crystal  space group  case  functional  calculated lowest direct bandgap [eV]  lab value
Cd2PbS3  I-4m2  -  HSE06@PBE  1.948  -
wurtzite-derived magnesium germanium nitride  -  -  HSE06@PBE  3.874  MgGeN2 (Pna21): band gap = 4.28 eV (film, optical transmittance)
SrMg2N2  P-3m1  +1.6% uniaxial strain along [11-20], other dimensions held  HSE06@PBE  2.865  -
BN (boron nitride)  Fmm2  external pressure of 1 GPa  GW (G0W0@PBE)  6.174  BN (hexagonal (h-BN), P63/mmc): smallest direct gap = 6.4 eV (film, 300 K, photocurrent spectroscopy)
ordered AlP0.25As0.75  R3m  -  r2SCAN+rVV10  2.557  -
PtS  P42/mmc  at 5 GPa  HSE06@PBE  1.745  PtS (tetragonal, B17, P42/mmc): band gap = 0.64 eV (polycrystal, thermal gap, p-type)